formula & space group & case & expt. & functional & remark & result \\
\hline
Li3CeBi2Se6 & C2/m & - & - & r²SCAN & - & selenium 4p occupation number per atom 4.8; DOS-weighted average of E − E$_{VBM}$ over occupied Se 4p states -2.85 eV \\
T′-phase neodymium cuprate & - & r2SCAN+U relaxed structure & - & PBEsol with its own U and V & 4f levels left out & calculated energy band gap 1.45 eV \\
elpasolite Rb$_2$NaFeF$_6$ & - & - & - & r²SCAN+U & - & one-dimensional r.m.s. amplitude of vibration of rubidium atoms at 0 K 0.049 Å; one-dimensional r.m.s. amplitude of vibration of sodium atoms at 0 K 0.061 Å; one-dimensional r.m.s. amplitude of vibration of iron atoms at 0 K 0.041 Å; one-dimensional r.m.s. amplitude of vibration of fluorine atoms at 0 K 0.069 Å \\
RbBS$_3$ & P2$_1$/c & $\mathrm{As_{S}}$ defect, on the 4e position, fractional coordinates 0.43, 0.68, 0.67 & - & r²SCAN with HSE06 band edges & - & zero-phonon energy for electron capture at a centre of charge 0 2.09 eV; lattice relaxation energy for electron capture by the 0 charge state 1.08 eV; mean phonon energy E$_{ph}$ for capture of an electron by the 0 charge state 24 meV; HR factor S, lower limit (e⁻ capture, charge state 0) 44.9; configuration-coordinate crossing-point barrier for electron capture by the 0 charge state 0.24 eV; peak photon energy emitted if electron capture by the 0 charge state is radiative 1.01 eV \\
HoAu$_2$ & I4/mmm & - & a = 3.677, c = 8.942 Å (diffraction) & r²SCAN+D3 & - & a 3.674 Å; length of lattice vector c 8.921 Å \\
C9H11FN6O2 & P-1 & - & - & r²SCAN+rVV10 & - & electric field gradient V$_{zz}$ at F 28.4 ×10²¹ V/m²; (V$_{xx}$ − V$_{yy}$)/V$_{zz}$ at the F site 0.06 \\
B$_2$PAs & Pmc2$_1$ & (001) in-plane biaxial strain of +2.4% & - & PBEsol+D3(BJ) & - & min. optical phonon freq. at Γ (imag. as negative) 136.0 cm⁻¹ \\
Y$_2$Rh$_3$IrP$_4$ & P$\bar{4}$m2 & - & - & r²SCAN & - & abs. cross section per particle volume (small sphere in water, 400–700 nm) 14 μm²/μm³; abs. cross section per particle volume (small sphere in water, 700–1350 nm) 6.0 μm²/μm³ \\